Within r²SCAN+rVV10, Rb2CdP2Se6 (space group P21/c, No. 14) is found to have a single-crystal elastic constant C11 of 66.6 GPa, a single-crystal elastic constant C12 of 10.1 GPa, a single-crystal elastic constant C13 of 10.9 GPa, a single-crystal elastic constant C22 of 33.1 GPa, a single-crystal elastic constant C23 of 14.7 GPa and a single-crystal elastic constant C33 of 25.0 GPa.
Ba2TbSbO6 (space group Fm-3m, No. 225) was studied in r2SCAN meta-GGA, where its compression modulus equals 145 GPa.
Within r2SCAN meta-GGA, KTlHgF6 (space group P312, No. 149) is found to have an ab-plane hole mass of 12 mₑ and a hole effective mass along c of 31 mₑ.
HfZr4O (space group C2/c, No. 15) was studied in r2SCAN meta-GGA, where its principal component of the electric field gradient at the hafnium site equals 8.99 ×10²¹ V/m², its electric field gradient asymmetry η at the hafnium nucleus equals 0.02, its size of the Hf NMR quadrupolar coupling C_Q equals 732 MHz, its highest ν_NQR(Hf) equals 157 MHz, its principal component of the electric field gradient at the oxygen site equals -0.44 ×10²¹ V/m² and its electric field gradient asymmetry η at the oxygen nucleus equals 0.53.
Cu and Na on each other's sites in NaCuTe (space group P4/nmm) (charge: 0) was studied in r2SCAN meta-GGA (remark: ends as another defect, in which an exchanged atom lies far from the site that it was given), where its energy cost of swapping two nearby atoms equals 1.08 eV.
amorphous Te-As-Sb (37 at.% As and 22 at.% Sb, balance Te) was studied in r²SCAN+rVV10 (remark: a learned potential made the glass; this method failed its lab check; its conductivities tend to be low), where its harmonic (Allen-Feldman) thermal conductivity at 100 K equals 0.134 W/mK, its harmonic (Allen-Feldman) thermal conductivity at 150 K equals 0.140 W/mK, its harmonic (Allen-Feldman) thermal conductivity at 200 K equals 0.142 W/mK, its harmonic (Allen-Feldman) thermal conductivity at 250 K equals 0.143 W/mK, its harmonic (Allen-Feldman) thermal conductivity at 400 K equals 0.144 W/mK and its harmonic (Allen-Feldman) thermal conductivity at 500 K equals 0.144 W/mK.
Sr2ScO4 (space group I4/mmm) was studied in r2SCAN meta-GGA, where its magnetic Curie temperature equals 214 K, its mean-field ordering temperature equals 303 K, its Weiss temperature equals 292 K and its magnon bandwidth W equals 1090 meV.
C13H8F2O (space group C2/c, No. 15) was studied in r²SCAN+rVV10, where its energy above the hull (EAH) equals 250 meV/atom, its E_coh per atom equals 5.38 eV/atom and its mass per unit volume equals 1.52 g/cc.
CuPtAg4 (space group C2/m, No. 12) was studied in GGA-PBEsol, where its lowest zone-center optical phonon frequency (negative if imaginary) equals 66.10 cm-1.
CrGe2F6 (space group C2/c) was studied in r²SCAN+U+rVV10 (remark: has imaginary modes), where its softest phonon mode frequency (negative if unstable) equals -21 cm-1, its high-frequency edge of the phonon DOS equals 610 cm-1 and its highest zone-centre LO frequency equals 610 cm-1.
MnRhIr2 (space group P4/mmm, No. 123) was studied in r2SCAN meta-GGA, where its single-crystal elastic constant C11 equals 413 GPa, its single-crystal elastic constant C12 equals 199 GPa, its single-crystal elastic constant C13 equals 196 GPa, its single-crystal elastic constant C33 equals 375 GPa, its single-crystal elastic constant C44 equals 191 GPa and its single-crystal elastic constant C66 equals 182 GPa.
Within r2SCAN meta-GGA, RbPdRu2O8 (space group C2/m) is found to have a computed bandgap energy of 0.1 eV.
La3CuO6 (space group P2/m, No. 10) (absolute temperature 300 K) was studied in r2SCAN meta-GGA, where its cubic-to-harmonic force ratio in percent at classical thermal displacements equals 15, its 4ph percentage of the scattering rate of heat-carrying modes equals 6 and its coherence contribution to lattice thermal conductivity in percent equals 5.
Conduction electrons in BeSiP2 (space group I-42d, No. 122) was studied in HSE06 + spin-orbit coupling, where its thermoelectric power at 900 K and a carrier density of 1e+18 cm⁻³ equals -634 μV K⁻¹, its thermoelectric power at 900 K and a carrier density of 1e+19 cm⁻³ equals -437 μV K⁻¹, its thermoelectric power at 900 K and a carrier density of 1e+20 cm⁻³ equals -245 μV K⁻¹ and its thermoelectric power at 900 K and a carrier density of 1e+21 cm⁻³ equals -97 μV K⁻¹.
K2Mn2O3 (space group P21/c, No. 14) was studied in r²SCAN+U, where its single-crystal elastic constant C46 equals 7.4 GPa.
As measured, SrCl2 (Fm-3m) has a formation enthalpy of -828.7 kJ/mol (298 K, experimental value from the JANAF tables). fluorite-type SrCl2 (space group Fm-3m) was studied in vdW-DF2, where its formation energy from the elements equals -2.9 eV/atom.
Within PBEsol+SOC, Y2RuFeZn (space group Imm2) is found to have a computed bandgap energy of 0.0 eV.
Within rVV10, ordered WS0.5Se1.5 (space group P-1, No. 2) is found to have a lowest zone-center optical phonon frequency (negative if imaginary) of 97.71 cm-1.
NbCuGe (space group Pnma, No. 62) was studied in r2SCAN meta-GGA, where its n(Ge 4p) per atom summed over filled states equals 3.2 and its mean energy of the filled germanium 4p states measured from the Fermi level equals -4.14 eV.
BaCuAgSb2 (space group P4/nmm, No. 129) was studied in r²SCAN+rVV10, where its unscreened Drude ħω_p equals 4.20 eV, its minimum unscreened plasma energy over polarizations equals 2.47 eV, its energy of the lowest plasmon mode equals 11.98 eV, its total solar absorptance of an opaque surface equals 51 %, its T_lum (film thickness 10 nm) equals 36 % and its energy width ΔE of the hyperbolic window equals 0.12 eV.
Within r²SCAN + spin-orbit coupling, C12H13NO4S (space group P-1, No. 2) is found to have a valence-band spin splitting of 0.00 meV, a coefficient α of the SOC-induced valence-band spin splitting of 0.00 eV Å, a magnitude of the conduction-band spin splitting of 0.00 meV and a linear spin-splitting coefficient of the conduction band of 0.00 eV Å.
FeNi2Pd8 (space group C2/m, No. 12) was studied in r2SCAN meta-GGA, where its magnetization M equals 0.7 μB/atom.
ScPdSn4 (space group I4/mcm, No. 140) was studied in r2SCAN meta-GGA, where its unscreened Drude ħω_p equals 3.78 eV, its minimum unscreened plasma energy over polarizations equals 3.71 eV, its energy of the lowest plasmon mode equals 14.35 eV, its LSPR quality factor −ε′/ε″ (λ = 633 nm) equals 0.19, its total solar absorptance of an opaque surface equals 38 % and its T_lum (film thickness 10 nm) equals 21 %.
La3Rh2Cu2Si4 (space group Immm, No. 71) was studied in r2SCAN meta-GGA, where its interband contribution to ε_2 at 0.5 eV equals 65, its interband contribution to ε_2 at 0.75 eV equals 45, its interband contribution to ε_2 at 1 eV equals 30, its interband contribution to ε_2 at 1.25 eV equals 25, its interband contribution to ε_2 at 1.5 eV equals 18 and its interband contribution to ε_2 at 2 eV equals 13.